Calculated properties

Al1 Ba1 Ge1 (I4_1md, no. 109)
functional: PBEsol
formation energy from the elements: -0.44 eV/atom

Br2 S2 Tc1 Ti1 (P-1, no. 2)
functional: r²SCAN+rVV10
ρ: 4.83 g/cm³
decomposition energy (negative if stable): 60 meV per atom
atomisation energy per atom: 4.56 eV/atom

thoreaulite (SnTa2O6)
functional: HSE06
calculated smallest direct band-gap energy Eg,dir: 3.09 eV

F1 Ga1 O4 S1 (Cm, no. 8)
functional: r²SCAN+rVV10
G: 23 GPa
modulus of elasticity: 61 GPa

ZnSnF6 (R-3)
functional: r2SCAN
ion-clamped dielectric constant: 2.25
minimum optical phonon frequency at q = 0: 122 cm⁻¹
max. Gamma-point phonon frequency (incl. LO/TO splitting): 637 cm⁻¹

N5 Sc1 Ti3 (Cm, no. 8)
functional: the RPA on formation and cohesion (on PBEsol's orbitals)
remark: from hcp Ti
formation energy in the random phase approximation: -1.50 eV/atom

La1 O6 Si1 Ta1 (C2/c, no. 15)
functional: PBE
cell volume per atom: 13.7 Å3/atom

As4 Li2 Si1 Zn3 (I-42m, no. 121)
functional: r2SCAN
cell volume per atom: 18.8 Å3/atom

MnAg7O2 (C2/m)
functional: r2SCAN
ρ: 9.15 g/cm³
decomposition energy (negative if stable): 42 meV per atom
atomisation energy per atom: 3.46 eV/atom
DOS(EF): 0.30 per eV per atom

ordered Ge0.75Si0.25O2 (Cmmm, no. 65), +0.5% biaxial strain in the (001) plane
functional: HSE06@PBE
calculated bandgap: 4.22 eV

Zr3Ru2Pd (P-3m1), wavelength: 633, thickness: 10
functional: PBE
spectrally averaged (700–1350 nm) volume-normalised absorption of a small nanosphere in water: 5.3 μm² per μm³
avg. imaginary dielectric constant from band-to-band transitions (800–2500 nm): 47.2

Cl1 O3 Sc1 Sr2 (P4/nmm, no. 129)
functional: r²SCAN+rVV10
VB1–VB2 splitting at the VBM: 0.00 eV
smallest splitting between the lowest and next conduction bands near the conduction band minimum: 0.03 eV
closest approach in energy of the top valence band to the next lower band around the VBM: 0.00 eV
absolute CBM offset between spin channels: 0.00 eV
energy separation between the VBM and the opposite-spin valence band edge: 0.00 eV
mean effective mass m* of the heavier charge carrier: 1.75 mₑ

w-boron nitride, +1% biaxial strain in the (10-10) plane
functional: PBEsol
ΔE vs. the undeformed cell: 3.546 meV per atom
⟨σ∥⟩ (tension positive): 9.974 GPa

K2Ni2CoF9 (P4/nmm)
functional: r²SCAN+U fit to orders, Monte Carlo
Néel point from a spin-model fit to magnetic orders: 291 K

ordered Mg0.5Zn0.5O (P4/mmm, no. 123), +1.2% biaxial strain in the (001) plane
functional: GW (G0W0@PBE)
calculated lowest direct bandgap: 4.447 eV
measured: Mg0.5Zn0.5O (alloy, P63mc): band gap = 4.5 eV (film)

Be2 Rh1 Zr1 (Fm-3m, no. 225)
functional: r2SCAN
cell volume per atom: 12.8 Å3/atom

Cu1 Fe2 Pd1 (I4/mmm, no. 139)
functional: r2SCAN
ρ: 9.13 g/cm³
decomposition energy (negative if stable): 93 meV per atom
atomisation energy per atom: 4.32 eV/atom
DOS(EF): 0.62 per eV per atom

Ag1 Br1 P4 (P-1, no. 2)
functional: r2SCAN
formation energy from the elements: -0.15 eV/atom

Co2 Na1 O4 Y1 (P4/mmm, no. 123)
functional: r2SCAN
ρ: 5.41 g/cm³
decomposition energy (negative if stable): 193 meV per atom
atomisation energy per atom: 5.21 eV/atom

SbB3O6 (C2)
functional: HSE06
calculated bandgap: 5.32 eV

NbCoPb (F-43m)
functional: MACE-MPA-0 (machine-learned potential)
bulk modulus: 172 GPa

B1 K1 Na2 P2 (I4/mmm, no. 139)
functional: r²SCAN+rVV10
ρ: 1.73 g/cm³
decomposition energy (negative if stable): 35 meV per atom
atomisation energy per atom: 3.23 eV/atom

F4 Fe2 O1 (P-1, no. 2)
functional: r²SCAN+U
ρ: 4.24 g/cm³
decomposition energy (negative if stable): 17 meV per atom

spinel manganese chromite
functional: revTPSS
maximum site-projected spin moment: 4.273 Bohr magnetons

molybdenum trichloride (Pmmn, no. 59)
functional: PBE
net magnetization: 0.00 μ_B/atom

lead tetrafluoride (I4_1/amd, no. 141)
functional: HSE06
calculated smallest direct band-gap energy Eg,dir: 3.53 eV

Bi3 Sb1 Te6 (Cm, no. 8), lead substituting for bismuth (Pb_Bi) (site 1 of 3), 1 in 9
functional: PBE+D3(BJ)
ΔE_sub: 0.20 eV

ZnTe (F-43m), -1% biaxial strain in the (001) plane
functional: PBEsol on HSE06 bands+SOC
directionally averaged electron mobility at 300 K: 1470 cm2/V·s
μn (∥ strain plane, avg., 300 K): 1473 cm2/V·s
out-of-plane electron mobility at 300 K under in-plane strain: 1464 cm2/V·s
hole mobility μh at 300 K (averaged over directions): 204.8 cm2/V·s
mean μp within the strained plane at T = 300 K: 221.3 cm2/V·s
μh,⊥ (⊥ to strained plane, T = 300 K): 171.9 cm2/V·s
measured: ZnTe (F-43m): hole mobility = 0.01 m²/(V s) (300 K, p-type); unstrained ZnTe (zincblende, F-43m): electron mobility = 340 cm²/(V s) (300 K, intrinsic)

Mn3Sb2As (Cmcm)
functional: r2SCAN
cell volume per atom: 20.1 Å3/atom

Co1 O4 Ru1 (Cmmm, no. 65), double counting: fixed, kelvin: 600
functional: PBEsol+DMFT at 600 K with a fixed double counting, paramagnetic
PM-state E_gap (DMFT): 0.0 eV
m*/m_band (DMFT): 1.5
Sommerfeld coefficient γ per formula unit from DMFT: 15.3 mJ/(mol K²)
largest long-lived local moment along one axis in paramagnetic DMFT: 0.6 Bohr magnetons
largest DMFT instantaneous local moment m_inst along the spin quantisation axis: 1.71 Bohr magnetons

zinc tungstate (C2/c, no. 15)
functional: rVV10
calculated lowest direct bandgap: 3.305 eV

indium (I4/mmm, no. 139), +2% uniaxial strain along [100]
functional: r2SCAN
cell volume per atom: 26.3 Å3/atom
measured: unstrained In (I4/mmm): volume = 25.49 Å³/atom (diffraction)